## MgZnSeTe in R3m
GGA-PBEsol results
remark: without LO-TO splitting
top optical phonon: 272 cm-1

## L12 TaRh3 in Pm-3m, no. 221
r²SCAN results
remark: without LO-TO splitting
top optical phonon: 229 cm-1

## Sn3WO6 in P1, no. 1
r²SCAN results
remark: without LO-TO splitting
top optical phonon: 980 cm-1

## delafossite LaCuO2 in R-3m, -1.2% biaxial strain in the (0001) plane
r²SCAN results
remark: without LO-TO splitting
top optical phonon: 654 cm-1
measured: unstrained LaCuO2 (3-layer polytype, R-3m): highest zone-centre phonon 652 cm⁻¹ (powder, Raman)

## HfSn2 in Cmcm, -1.5% biaxial strain in the (001) plane
HSE results
remark: without LO-TO splitting
top optical phonon: 184 cm-1

## NaYOsH6 in F-43m, at 12 GPa
r²SCAN results
remark: without LO-TO splitting
top optical phonon: 2061 cm-1

## promethium(III) oxide (Pm2O3) in C2/m, no. 12
r²SCAN results
remark: without LO-TO splitting
top optical phonon: 579 cm-1

## Ca3SnF2 in Cmcm, no. 63
GGA-PBEsol results
remark: without LO-TO splitting
top optical phonon: 399 cm-1